Computed values

crystal, space group, system, method, remark, result, lab value
Y2Zn3Ga, Pmm2, -, r2SCAN, -, interband ε2 (3 eV) 7.4; interband ε2 (5 eV) 9.3, -
ordered LaSb0.8As0.2, I4/mmm, -, r2SCAN+rVV10, -, sunlight absorbed by an opaque piece 62 %; daylight through a 10 nm film 41 %; width of hyperbolic range 0.00 eV; mean interband ε2 from 800 to 2500 nm 11, -
K2RhH2F8, P21/c, -, r2SCAN shifted to the HSE06 gap, -, refractive index at 589 nm (along b) 1.49; refractive index at 589 nm (at 4° from c) 1.54; refractive index at 589 nm (nearly perpendicular to the bc plane) 1.58, -
Cs2AgSbCl6 double perovskite(1 1 0), -, "top layer half a layer of Cl, then Cs2AgSbCl2, from the bulk band edges", r2SCAN+rVV10, -, surface electron affinity 4.2 eV, -
LiF(100) (Fm-3m)/Ge(100) (Fd-3m) interface, -, -, r2SCAN+rVV10 with HSE06 band edges, -, valence offset (film less substrate) -5.83 eV; conduction offset (film less substrate) 5.35 eV, -
La4SnSe2S, Imma, -, r2SCAN+rVV10, -, states at Fermi level with spin-orbit coupling 0.40 per eV per atom, -
Ba2La3Si3O12F, P63/m, -, r2SCAN, -, gap slope with pressure 48.9 meV/GPa; calculated gap slope with log volume -5.26 eV; calculated least direct gap slope with log volume -5.26 eV; hydrostatic bulk modulus 108 GPa, -
Li2PbO3, C2/c, -, r2SCAN, -, isochoric specific heat at 298 K 0.460 J/(g K), -
ordered InSbSe0.75S0.25, Cm, -, rev-vdW-DF2, -, formation energy -0.3 eV per atom, -
La2Ru5Ga9, I4/mmm, -, r2SCAN, -, highest phonon energy 34 meV, -
BaSrFe4O8, P-31m, "neutral Ba vacancy, Ba-rich", r2SCAN+U, -, formation energy 9.2 eV, -
Eu2Si5N8, Pmn21, 151Eu Mössbauer spectrum, r2SCAN, -, mean isomer shift against EuF3 -12.1 mm/s, -
BaGeBi2, I-42d, -, r2SCAN+rVV10, -, bulk modulus 30 GPa, -
BaAg6Se4, I4/mmm, -, r2SCAN, -, formation energy -0.5 eV per atom, -
ZnSiAs2(110) (I-42d)/ZnS(110) (F-43m), -, -, r2SCAN+rVV10, -, work of separation 1.44 J/m²; shortest distance across 2.24 Å; interface dipole 0.09 eV, -
ordered Sr0.5Ca0.5MoO4, I-4m2, -, r2SCAN, -, quadrupole coupling size (Ca) 1.66 MHz; highest NQR line (Ca) 0.356 MHz, -
CrNi5, Cmmm, -, r2SCAN, -, elastic constant (C44) 149 GPa; elastic constant (C55) 147 GPa; elastic constant (C66) 143 GPa, -
Y4CoRh3, P4/mmm, -, r2SCAN, -, interband ε2 (3 eV) 11; interband ε2 (5 eV) 8.9, -
GdPaO4, I41/amd, -, "harmonic phonons (r2SCAN, with PBEsol's Born charges)", -, "lowest optical phonon at Γ (negative if imaginary) by r2SCAN 120 cm⁻¹; highest phonon at Γ without the LO shift by r2SCAN 653 cm⁻¹; lowest phonon among the waves that double the cell (negative if imaginary) by r2SCAN 71 cm⁻¹; most imaginary phonon (negative, or 0 if there is none) by r2SCAN 0 cm⁻¹; top of the phonon spectrum by r2SCAN 653 cm⁻¹; mean phonon frequency by r2SCAN 317 cm⁻¹", -
C10H9NO6Zn, P-1, -, r2SCAN+rVV10, -, hole density of states mass 12 m_e; effective density of valence states at 300 K 1e+21 per cm³; distance to the next valence band 0.11 eV, -
PbSbO2I, I4mm, -, GW (G₀W₀@PBEsol), -, calculated band gap 2.1 eV, "PbSbO2I (alloy, I4/mmm): band gap 2.48 eV (UV/Vis diffuse reflectance)"
"a-Ge–Se–S (33 at.% Ge, 27 at.% Se and 40 at.% S)", -, -, r2SCAN with HSE06's shift, a learned potential made the glass, refractive index at 1550 nm 2.199, -
Na2Ti2Sb2O, I4/mmm, -, r2SCAN0, -, spin moment of Ti 0.79 μB, -
Mg17AuAl11, Cm, -, r2SCAN, -, volume 20 Å³ per atom, -